DFT results

HSE06@PBE run on CdZnSe2 (space group P-4m2), at 2 GPa finished: computed lowest direct bandgap = 1.829 eV [measured: CdZnSe2 (alloy, F-43m) at ambient pressure: band gap 2.1 eV (experimental value quoted from Adachi's 2009 compilation)]